Calculated properties

Formula  Symmetry  Case  Functional  V/N [Å³/atom]  lab value
CsY2InSe4  P-6m2  -  r2SCAN+rVV10  29.9  -
hexagonal CsFeO4Si  P6_3  -  r²SCAN  17.2  -
FeCo2  P2/m  -  r²SCAN  11.2  -
CaMnGe  P4/nmm  -  r²SCAN  21.4  volume 21.53 Å³/atom (diffraction)
L12 Pd3Ti  Pm-3m  +1.2% biaxial strain in the (111) plane  mBEEF  14.8  unstrained Pd3Ti (Pm-3m): volume 13.94 Å³/atom (diffraction)
tetragonal Ni3PtSc2Si4  P-4m2  -  r²SCAN  14.2  -
orthorhombic CuRhTi6  Pmmm  -  PET-OMat-S (machine-learned potential)  15.9  -
ZrTa63N64  Fm-3m  -  r²SCAN  10.7  -
orthorhombic copper germanide  -  +1% biaxial strain in the (010) plane  PBEsol  12.3  -
tetragonal AsPbPd5  P4/mmm  -1.6% biaxial strain in the (001) plane  PET-MAD-S 1.6 (machine-learned potential)  16.5  -
monoclinic Co2Mg3Sc2  C2/m  -0.8% uniaxial strain along [001]  r²SCAN  18.3  -
Sc4B3Bi  C2/m  -  r²SCAN  16.9  -
tetragonal PdV8  I4/mmm  -  MACE-MPA-0 (machine-learned potential)  13.5  -
cubic Ba2LaO6Sb  Fm-3m  -  PET-OMat-S (machine-learned potential)  16.7  -
orthorhombic CaGe4O12Y2  Cmme  -  r²SCAN  13.4  -
orthorhombic GaNi2Zr2  Immm  -  r²SCAN  15.9  -
Sr2Ga3Si4  P21/m  -  r²SCAN  21.9  -
monoclinic AlHfN6Zr4  C2/m  -1% biaxial strain in the (001) plane  PBEsol  12.4  -
monoclinic MgO6PdV2  C2/m  -  r2SCAN+U  12.1  -
cubic cadmium oxide  Fm-3m  -3% uniaxial strain along [001]  LDA  12.4  unstrained CdO (Fm-3m): volume 12.95 Å³/atom (diffraction)
VCrCo6  P-6m2  -  r²SCAN  10.9  -
Na3CdIn2O6  C2/m  -  r²SCAN  12.5  -
MnCo2As  Fm-3m  -  r²SCAN  11.8  -
Tl2CuSnCl6  Fm-3m  -  r2SCAN+rVV10  25.6  -
cubic AcAg3O12Sc4  Im-3  -  r²SCAN  12.2  -
rhombohedral N4Sc2SeSi2  R-3m  -  r2SCAN+rVV10  12.0  -
Ni2FePaO6  R3  -  r2SCAN+U  11.3  -
tetragonal Cu8Ti  I4/mmm  -  r²SCAN  12.0  -
C4H7KO6  Cc  -  r2SCAN+rVV10  9.6  volume 9.98 Å³/atom (291 K, diffraction)
CsK4Pu3O12  C2/m  -  r2SCAN+U  17.1  -
Rb2NaTaSe4  Fddd  -  r2SCAN+rVV10  34.6  -
Ca8Pd7Ag  Pm-3m  -  PBEsol  21.2  -